| Compound | Symmetry | System | Functional | Remark | Result | observed |
|---|---|---|---|---|---|---|
| Cu3YBa4O9 | Pm-3n, No. 223 | - | r2SCAN meta-GGA | - | plasma frequency ω_p 2.84 eV; r.m.s. Fermi speed 7.08 ×10⁵ m/s; electrical resistivity times electron MFP 43.3 ×10⁻¹⁶ Ω m² | - |
| La3Pt7B2 | R-3m | - | r2SCAN meta-GGA | - | unscreened Drude ħω_p 3.30 eV; smallest eigenvalue of the unscreened plasma frequency tensor 2.88 eV; lowest volume plasmon energy E_p 12.61 eV; quasi-static Q_LSPR (−ε_1/ε_2) at 633 nm 0.09; solar absorptance α_s (opaque) 44 %; visible light transmittance of a 10 nm film 25 % | - |
| Mg2GeS4 | Pnma, No. 62 | magnesium vacancy (V_Mg), 4c lattice site at (0.23, 0.25, 0.5) in reduced coordinates | r2SCAN with HSE06 band edges | further charges may be stable | emission bandwidth at 300 K for electron capture by a center of charge -1 0.40 eV | - |
| pyrochlore Bi2Ru2O7(110) on top of tetragonal GeO2(100) | - | - | r2SCAN+rVV10 with HSE06 band edges | this method failed a lab check: a barrier's change between two metals on one substrate | φ_Bn 0.67 eV; φ_Bp 3.08 eV | - |
| TlNaSeTe | I2_12_12_1, No. 24 | - | r2SCAN meta-GGA | - | polycrystalline shear wave velocity 1.077 km/s; elastic-constant Debye temperature T_D 110.0 K | - |
| CdCaTl4O8 | R3m, No. 160 | - | r2SCAN meta-GGA | - | electric field gradient V_zz at Ca -0.15 ×10²¹ V/m²; Ca quadrupolar asymmetry parameter η_Q 0.00; unsigned quadrupole coupling constant (QCC) of Ca 0.146 MHz; highest nuclear quadrupole resonance frequency of calcium 0.031 MHz; electric field gradient V_zz at Cd -1.75 ×10²¹ V/m²; Cd quadrupolar asymmetry parameter η_Q 0.00 | - |
| LiHf(CO3)(PO4) | Pmn21 | - | r2SCAN meta-GGA | - | E above hull 56 meV per atom; cohesive energy E_c 6.06 eV/atom; theoretical density 3.10 g/cm^3; heat of formation with spin-orbit effects included -2.527 eV/atom | - |
| alpha-PtNa2O3 | C2/c, No. 15 | - | r2SCAN meta-GGA | - | E above hull 6 meV per atom; cohesive energy E_c 4.06 eV/atom; theoretical density 7.16 g/cm^3; heat of formation with spin-orbit effects included -1.345 eV/atom | - |
| ordered K0.5Li0.5BiF4 | P-1, No. 2 | - | r2SCAN shifted to the HSE06 gap | - | E_onset (direct absorption, α = 1/μm) 6.65 eV; theoretical absorption onset energy minus bandgap 1.22 eV; E_onset (direct absorption, α = 10/μm) 6.92 eV; direct optical absorption coefficient α at λ = 589 nm 0.00 per μm; ideal PCE at 0.5 μm absorber thickness (direct transitions only) 0.0 % | - |
| RhFe3 | P4/mmm, No. 123 | - | PBEsol+DMFT at 600 K with a fixed double counting | - | spectral weight on magnetic ions normalised to the total at the poorer edge of the DMFT energy gap, assigned 0 if there is no gap or a broad band sets it 0.00 % | - |
| ordered Sr0.5Ca0.5Te0.5Se0.5 | R3m, No. 160 | - | r2SCAN+rVV10 | - | m* of holes parallel to the (001) plane 0.56 m_e; effective hole mass along the crystallographic c axis 1.0 m_e | - |
| YCa6Se8 | Fm-3m, No. 225 | neutral interstitial hydrogen (H_i), 30 atoms per supercell, pure elements as reference | r2SCAN meta-GGA | - | defect formation enthalpy ΔH_f -0.46 eV | - |
| ordered OsGa0.5Al1.5 | C2, No. 5 | - | r2SCAN+rVV10 | - | bulk modulus 210 GPa | - |
| La3Au4Al7 | C2/m | - | r2SCAN meta-GGA | - | imaginary part of the interband dielectric function at 3 eV 11; imaginary part of the interband dielectric function at 5 eV 8.7 | - |
| Y2SSe2 | Immm, No. 71 | -1.5% (100) biaxial strain | WC | - | volume per atom 26.1 Å³/atom | - |
| Sr3CoScO6 | R-3c | at 600 K | r2SCAN+U | - | frequency at 50% cumulative lattice thermal conductivity for 100 nm grains 109 cm^-1; frequency at 90% cumulative lattice thermal conductivity for 100 nm grains 335 cm^-1 | - |
| SnNa2K3P3 | Cmce, No. 64 | phosphorus vacancy (V_P), at (x, y, z) = (0.16, 0.22, 0.6), Wyckoff 16g | HSE06 hybrid DFT | further charges may be stable | (2+/+) defect level above the top of the valence band 0.02 eV; (2+/+) defect level below the bottom of the conduction band 1.81 eV; (+/0) defect level above the top of the valence band 1.50 eV; (+/0) defect level below the bottom of the conduction band 0.33 eV | - |
| beta-Sn | - | +0.8% (100) biaxial strain | DFT (PBEsol) | - | volume per atom 27.0 Å³/atom | unstrained Sn (I41/amd): volume 27.05 Å³/atom (diffraction) |
| α-GeTe | R3m, No. 160 | -0.8% (10-10) biaxial strain | HSE06 hybrid DFT | - | theoretical energy gap 0.68 eV | unstrained GeTe (R3m): optical gap 0.8 eV (crystalline, approximate absorption edge, probably Burstein-shifted above the true gap) |
| ordered Zn0.875Hg0.125Se0.875Te0.125 | P3m1, No. 156 | - | Stillinger-Weber (force field) | - | min. optical phonon freq. at Γ (imag. as negative) 22.76 cm^-1 | - |
| chalcopyrite MgSiN2 | - | CB electrons | HSE06 with spin–orbit coupling | - | thermopower at 900 K for a doping level of 1e+18 cm⁻³ -522 μV/K; thermopower at 900 K for a doping level of 1e+19 cm⁻³ -326 μV/K; thermopower at 900 K for a doping level of 1e+20 cm⁻³ -145 μV/K | - |
| TaWSi2C4 | P3m1, No. 156 | - | SevenNet-0 (machine-learned potential) | - | min. optical phonon freq. at Γ (imag. as negative) 28.25 cm^-1 | - |
| HfCuNS | R-3m, No. 166 | - | r2SCAN meta-GGA | - | Pugh's ductility index (B/G) 2.49; longitudinal wave velocity 5.25 km/s; shear sound velocity 2.68 km/s; v_m 3.00 km/s; characteristic Debye temperature Θ 371 K; minimum lattice thermal conductivity 1.0 W/m·K | - |
| Ag3CaF6 | Cmmm, No. 65 | - | r2SCAN shifted to the HSE06 gap | - | n(0) 2.03; optical dielectric constant 4.10; refractive index at 589 nm 1.00; double refraction at long wavelengths 0.321; birefringence (λ = 589 nm) 1.022; E_onset (direct absorption, α = 1/μm) 1.53 eV | - |
| YNaCs2Cl6 | Fm-3m, No. 225 | (110) surface plane, terminated by a half layer of Cl, with Cs2NaYCl2 beneath, from the bulk band edges | r2SCAN+rVV10 | - | valence band maximum below the vacuum level 7.72 eV | - |
| Pt(111) on BaF2(110) | - | - | r2SCAN+rVV10 | - | film–substrate separation 2.22 Å | - |
| Zn2CuMg2 | Cmc2_1, No. 36 | - | r2SCAN meta-GGA | - | intensity reflection coefficient at 450 nm 75 %; intensity reflection coefficient at 550 nm 77 %; intensity reflection coefficient at 633 nm 78 %; intensity reflection coefficient at 650 nm 79 % | - |
| CaCr3O(PO4)3 | P21/m | - | r2SCAN+U | - | CBM effective mass 3.40 m_e | - |
| hafnon (HfSiO4) | - | phosphorus-on-silicon substitution neighboring a phosphorus-on-silicon substitution (P_Si–P_Si) | HSE06 hybrid DFT | - | metastable (−/2−) defect level above the top of the valence band 5.59 eV; metastable (−/2−) defect level below the bottom of the conduction band 1.65 eV; metastable (2−/3−) defect level above the top of the valence band 6.72 eV; metastable (2−/3−) defect level below the bottom of the conduction band 0.52 eV | - |
| SnMnNa2Se4 | I-4, No. 82 | - | PBEsol+DMFT | - | largest paramagnetic-state d-shell local moment at long times 4.737 μB; max. instantaneous d moment 4.766 μB | - |
| ordered CuAlTe0.5Se1.5 | C2, No. 5 | - | r2SCAN, harmonic | - | r²SCAN maximum phonon frequency ω_max 374 cm^-1; ω_min at cell-doubling q-points (r2SCAN, negative if imaginary) 51 cm^-1; r2SCAN ratio of the top to the bottom of the first phonon gap (1 if gapless) 1.58; 1D u_rms(Cu) at 0 K (r2SCAN) 0.0538 Å; centroid of the Cu-projected phonon DOS calculated with r2SCAN 116 cm^-1; ⟨F⟩_Cu (r²SCAN) 60 N/m | - |
| metanatrolite (Al2Na2Si3O10) | C2, No. 5 | - | r2SCAN meta-GGA | signs depend on the cell's orientation | piezo constant e34 0.01 C m⁻²; piezo constant e36 0.10 C m⁻² | - |